Computed values

[r²SCAN] orthorhombic S₂SbY₄ (space group #63): unscreened plasma frequency = 2.17 eV, rms electron group velocity at E_F = 3.83 ×10⁵ m/s, figure of merit ρ_0λ = 41.9 ×10⁻¹⁶ Ω m², lowest Drude plasma frequency = 1.72 eV, highest plasma frequency ω_p in any direction = 2.59 eV, product of bulk resistivity and mean free path (ρ_0λ) along the optimal axis = 32.1 ×10⁻¹⁶ Ω m²
[r²SCAN] Mg3Zr2Pt2 (space group R-3m): volume-specific absorption cross-section σ_abs/V of a small sphere in H₂O (400–700 nm) = 17 μm²/μm³, volume-specific absorption cross-section σ_abs/V of a small sphere in H₂O (700–1350 nm) = 6.5 μm²/μm³
[r²SCAN] Ni6Ir (space group Cmcm): formation energy per atom = 0.03 eV per atom
[r²SCAN] orthorhombic AlCaSiZn₂ (space group #44): temperature coefficient of resistance (TCR) at room temperature = 0.38 % per K, ρ(77 K) = 1.6 micro-ohm cm, 8 nm wire resistivity at room temperature along the best of three axes = 21 micro-ohm cm, 300 K current-weighted mean free path of conduction electrons = 18 nm, Drude relaxation time at room temperature = 17 fs, electronic thermal conductivity κ_e at room temperature estimated using the Wiedemann-Franz law = 61 W m⁻¹ K⁻¹
[r²SCAN] orthorhombic Ir₃PtV₂ (space group #65): elastic constant C44 = 178 GPa, elastic constant C55 = 219 GPa, elastic constant C66 = 221 GPa
[r2SCAN+SOC] TiFeIr2 (space group P4/mmm): magnetic anisotropy energy density = 6.81 MJ/m³, magnetic anisotropy energy (MAE) = 2.4 meV per magnetic atom
[PBE0] ordered Hf₀.₅Zr₀.₅O₂ (space group #7), Ga–Mg defect pair (GaHf–MgHf), ordered mixed crystal (remark: the host may rearrange around Ga_Hf–Mg_Hf(+2); the host may rearrange around Ga_Hf–Mg_Hf(+1)): E(+2/+1) - E_VBM = 0.80 eV
[r²SCAN] tetragonal Ir₃Ni₄ (space group #139): mean Bader atomic volume of nickel = 10.5 Å^3, mean Bader atomic volume of iridium = 14.8 Å^3
[r2SCAN+rVV10 shifted to the HSE06 gap] triclinic C₁₆H₂₂STi (space group #2): long-wavelength refractive index = 1.81, ion-clamped dielectric constant = 3.29, n at 589 nm = 1.87, long-wavelength birefringence = 0.162, optical birefringence at 589 nm = 0.204, Abbe no. = 17
[r²SCAN] C₂SnTi₃ MAX phase: ρ(300 K) = 15.0 micro-ohm cm
[r²SCAN] hexagonal Co₂IrSc₃Sn₃ (space group #189), tin-119 Mössbauer spectra: δ_IS (Sn, rel. to CaSnO₃ or SnO₂) = 1.59 mm/s, nuclear quadrupole splitting of Sn = -1.00 mm/s, electric field gradient V_zz at Sn = 11.7 ×10²¹ V/m²
[r²SCAN] monoclinic Au₂Cu₂Zn (space group #12): elastic constant C11 = 179 GPa, elastic constant C12 = 141 GPa, elastic constant C13 = 122 GPa, elastic constant C22 = 175 GPa, elastic constant C23 = 136 GPa, elastic constant C33 = 185 GPa
[r2SCAN+rVV10] cubic rubidium hexaiodoplatinate (space group #225): calculated smallest direct band-gap energy E_g,dir = 0.48 eV, calculated fundamental gap including spin–orbit effects = 0.37 eV; vs experiment: band gap = 1.33 eV (powder), optical gap = 1.33 eV (powder)
[r2SCAN+rVV10] monoclinic As₂S₄Si (space group #5): density = 2.92 g/cm^3, E_hull (compound itself excluded from the hull) = 55 meV per atom, cohesive energy = 3.68 eV per atom
[HSE06] Cs2KU2Si4O14 (space group P2/m): calculated band gap = 2.76 eV
[r2SCAN+U] orthorhombic MgNiO₄Rh (space group #74): mean atomic volume = 10.7 Å³/atom
[r2SCAN+rVV10] I-42d CuInSe2(110) on I-42d CuBS2(110): separation work = 0.299 J/m2, minimum interfacial distance = 2.48 Å, interface dipole = 0.428 eV
[r²SCAN] orthorhombic CaMgSi₂ (space group #62): mean Bader atomic volume of calcium = 14.7 Å^3, mean Bader atomic volume of magnesium = 6.9 Å^3, mean Bader atomic volume of silicon = 31.3 Å^3
[r2SCAN+rVV10 with HSE06 band edges] Sb2Te2Se on SnSe2 (remark: unreliable, as it has next to no gap; this method failed a lab check: barrier for holes): valence band offset of SnSe₂ with respect to Sb₂Te₂Se = -1.16 eV
[r²SCAN] tetragonal In₈RhSc₂ (space group #123): spectral extent of optical hyperbolicity = 0.00 eV, mean imaginary part of the interband dielectric function from 800 to 2500 nm = 40
[r²SCAN] YbCo2 (space group Fd-3m), +2% biaxial strain in the (001) plane: min. optical phonon freq. at Γ (imag. as negative) = 115.3 1/cm
[r²SCAN] melt-quenched amorphous Al₉Y (remark: a learned potential made the glass; some cells are partly ordered; not converged): thermoelectric power (TEP) at room temperature = 3.3 μV/K
[r²SCAN] monoclinic AlSi₄Y₄ (space group #12): absorptive part of the interband relative permittivity at 3 eV = 14, absorptive part of the interband relative permittivity at 5 eV = 9.4
[r2SCAN+SOC] NbMoSi4 (space group P4/mmm): DOS within ~0.2 eV of E_F = 0.228 states/eV per atom